Task: estimate the r2SCAN result for Cu₂SnTeSe₂ (Imm2).
Answer: B_0 58 GPa

Q: What does r2SCAN give for La₂Pt (Pnma)?
A: The ε_1 at 633 nm is -7.7 and the ε″(633 nm) is 19.

Task: estimate the r2SCAN result for GaIn2AlN4 (Cmmm) (on the lattice of ScIn2AlN4).
Answer: lowest zone-center optical phonon frequency (negative if imaginary) -226.9 1/cm

Q: What does r2SCAN+U, with Gd³⁺ and U = 5 eV give for Gd3Ga5O12 (Ia-3d) (U: 5, valence: 3)?
A: The r2SCAN+U band gap including 4f electrons is 3.97 eV.

Task: estimate the r2SCAN result for Ti₂FeNiPd₂Al₂ (P4̄m2).
Answer: resistivity × MFP, worst axis 13.7 ×10⁻¹⁶ Ω m²

Q: What does r2SCAN+U give for Fe₃TiSb₂(PO₄)₆ (P1)?
A: The Pugh's ductility index (B/G) is 2.46, the compressional wave velocity is 5.12 km s⁻¹, the shear wave velocity is 2.63 km s⁻¹, the average elastic wave velocity v_m is 2.94 km s⁻¹, the Debye characteristic temperature is 371 K and the minimum lattice thermal conductivity is 1.0 W/mK.

Task: estimate the HSE06 result for a disordered solid solution of Lu₀.₃₇₅Gd₀.₆₂₅TaO₄ (P2/c).
Answer: calculated energy band gap 5.70 eV

Task: estimate the r2SCAN result for interstitial Pd diffusion in indium phosphide (zinc-blende, q=0).
Answer: three-dimensional diffusion barrier 0.58 eV

Q: What does r2SCAN give for BeMn₄Se₂Te₃ (Cm) (in the unit cell of BeCd₄Se₂Te₃)?
A: The maximum site-projected spin moment is 4.633 μ_B.

Q: What does r2SCAN give for the neutral point defect Al_Cu (next to 3 Ag and 9 Cu) in Ag₃Cu₂Al₃ (P3m1) (32-atom cell, μ_i = μ_i(pure element))?
A: The defect formation energy is -0.80 eV.

Task: estimate the r2SCAN result for glassy Fe₀.₇₆Co₀.₁₃Ta₀.₁₁ (remark: a learned potential made the glass; some cells are partly ordered).
Answer: harmonic specific heat at 500 K 0.346 kJ/(kg K) and harmonic specific heat at 600 K 0.349 kJ/(kg K)

Task: estimate the r2SCAN with HSE06 band edges result for Pb on Bi's site in BiSc(BO3)2 (R-3) (in the growth that favours it most).
Answer: defect formation energy at the valence band maximum (q = 0) 0.92 eV and defect formation energy at the valence band maximum (q = -1) 2.30 eV

Task: estimate the r2SCAN+rVV10 result for BaGa2Te2S2 (Cccm) (at 300 K).
Answer: median mean free path (MFP) of heat-conducting phonons 14 nm, κ-weighted median phonon speed 1.6 km s⁻¹ and thermal-conductivity-weighted median phonon lifetime 8.3 ps

Q: What does r2SCAN and r2SCAN+rVV10 give for Ag₂SnTeS₂ (Imm2)?
A: The static dielectric constant is 12.3.

Task: estimate the r2SCAN result for Ce₂VCdAs₂O₂ (P4̄m2).
Answer: number of electrons in occupied 5d states per Ce atom 1.4, cerium 5d band centre (filled states only, Fermi level at zero) -4.76 eV, number of electrons in occupied 4f states per Ce atom 1.2, number of electrons in occupied 3d states per V atom 3.9 and vanadium 3d band centre (filled states only, Fermi level at zero) -1.50 eV

Task: estimate the r2SCAN result for a (211) slab of SrMg₄Ag₂ (P4₂/mnm) (outermost layer Mg, subsurface MgAg).
Answer: work function 3.52 eV

Q: What does r2SCAN+rVV10 give for Ba₆RhAs₂Br₃ (C2/m)?
A: The electric field gradient V_zz at Rh is 0.15 ×10²¹ V/m², the rhodium electric field gradient (EFG) asymmetry parameter is 0.96, the electric field gradient V_zz at As is 3.81 ×10²¹ V/m², the arsenic electric field gradient (EFG) asymmetry parameter is 0.00, the magnitude of e²qQ/h at the As site is 28.6 MHz and the highest ν_NQR(As) is 14.3 MHz.

Q: What does LAK give for the neutral point defect V_Zr in ZrCrB (P4/nmm) (cell size N_atoms = 24)?
A: The mean density of states in a window of roughly ±0.4 eV centred on E_F is 0.594 states/eV per atom and the maximum site-projected spin moment is 0.000 μ_B.

Task: estimate the r2SCAN result for BaTaO₃ (Pm3̄m).
Answer: minimum directional plasma frequency 4.89 eV, largest principal value of the plasma frequency tensor 4.89 eV, plasma energy along the a direction 4.89 eV, ω_p (E ∥ b) 4.89 eV, ω_p (E ∥ c) 4.89 eV and √⟨v_F²⟩ 7.36 10⁵ m/s

Task: estimate the LAK result for AlB2-type VB2 (P6/mmm).
Answer: average volume per atom 7.9 Å³ per atom
When VB2 (P6/mmm) is measured, the volume is 7.82 Å³/atom (diffraction).

Task: estimate the r2SCAN result for Sc₂RuB₆ (Pbam).
Answer: σ_abs/V for a small spherical nanoparticle in water at λ = 400–700 nm 11 μm²/μm³ and σ_abs/V for a small spherical nanoparticle in water at λ = 700–1350 nm 3.4 μm²/μm³

Q: What does r2SCAN give for Zn4SeS3 (P-43m)?
A: The net spin moment is 0.00 Bohr magnetons per atom.

Q: What does r2SCAN+rVV10 give for Zn(0001)/β-silicon nitride-structured Si₃N₄(101̄0) (remark: this method failed its lab check)?
A: The reversible work per unit area to separate the interface into two free surfaces is 1.56 J m⁻², the metal–substrate work of adhesion W_a (not exceeding 2σ_metal) is 1.15 J m⁻² and the angle of contact is 0 deg.

Task: estimate the r2SCAN result for ScRu₄ZnGa₂ (P4/mmm) (remark: metallic, and in good metals electrons carry most of the heat).
Answer: Pugh's ductility index (B/G) 2.27, compressional wave velocity 5.65 km s⁻¹, shear wave velocity 2.98 km s⁻¹, average elastic wave velocity v_m 3.33 km s⁻¹, Debye characteristic temperature 410 K and minimum lattice thermal conductivity 1.1 W/mK